DFT results

With r²SCAN+D3(BJ), we obtain for C4H20Cl6Ir2O6 in P-1 (+1.6% biaxial strain in the (001) plane) a volume of 11.1 Å³ per atom.
Calculations on Cu15Al16Si4O40 in #8 with r²SCAN+U+rVV10 yield a volume of 10.7 Å³ per atom.
With r2SCAN meta-GGA, we obtain for ScNi2Sn in #194 a volume of 15.4 Å³ per atom. Experimentally, ScNi2Sn (Fm-3m) has a volume of 15.10 Å³/atom (diffraction).
With r2SCAN meta-GGA, we obtain for Co5PdPt6 in Cmmm a volume of 13.8 Å³ per atom.
With r2SCAN meta-GGA, we obtain for NaPdF3 in #11 a volume of 14.0 Å³ per atom.
Calculations on ZrSn in #62 with r2SCAN meta-GGA yield a volume of 23.0 Å³ per atom.
With HISS, we obtain for Pd2AuZn3 in #123 a volume of 14.7 Å³ per atom.
With r2SCAN meta-GGA, we obtain for Lu2O2Se in #164 a volume of 16.2 Å³ per atom.
With PET-OMat-S (machine-learned potential), we obtain for Au2MnGeS4 in I-4 a volume of 22.0 Å³ per atom.
With SevenNet-l3i5 (machine-learned potential), we obtain for Hf2TiRu in #123 a volume of 18.3 Å³ per atom.
Calculations on HfZrCo2Sb2 in Pm with r2SCAN meta-GGA yield a volume of 18.4 Å³ per atom.
Calculations on YAlGe in #187 with r2SCAN meta-GGA yield a volume of 20.7 Å³ per atom. As measured, YAlGe (Cmcm) has a volume of 20.31 Å³/atom (diffraction).
With r2SCAN meta-GGA, we obtain for Ge2MoN4 in #173 a volume of 16.5 Å³ per atom.
With r2SCAN meta-GGA, we obtain for SrAg3In2 in P63/mmc a volume of 24.0 Å³ per atom.
Calculations on Tl2Pb3USe6 in #12 with r²SCAN+rVV10 yield a volume of 29.8 Å³ per atom.
With r2SCAN meta-GGA, we obtain for ZnWO3F2 in #63 a volume of 12.6 Å³ per atom.
Calculations on MgPd2Ga in #139 with r2SCAN meta-GGA yield a volume of 14.9 Å³ per atom.
Calculations on Pd3MgCu2 in #164 with DFT (PBEsol) yield a volume of 13.9 Å³ per atom.
Calculations on NbNi8 in I4/mmm with r²SCAN+rVV10 yield a volume of 11.1 Å³ per atom.
Calculations on Al5NP4 in #160 with DFT (PBEsol) yield a volume of 18.3 Å³ per atom.
Calculations on NaV4O8 in #8 with r²SCAN+U yield a volume of 11.1 Å³ per atom.
Calculations on MgZr2Mn in P4/mmm with r2SCAN meta-GGA yield a volume of 20.9 Å³ per atom.
Calculations on Cu2TiS3 in #36 with r2SCAN meta-GGA yield a volume of 18.6 Å³ per atom.
Calculations on Sn3CuO4 in #38 with r²SCAN+rVV10 yield a volume of 16.9 Å³ per atom.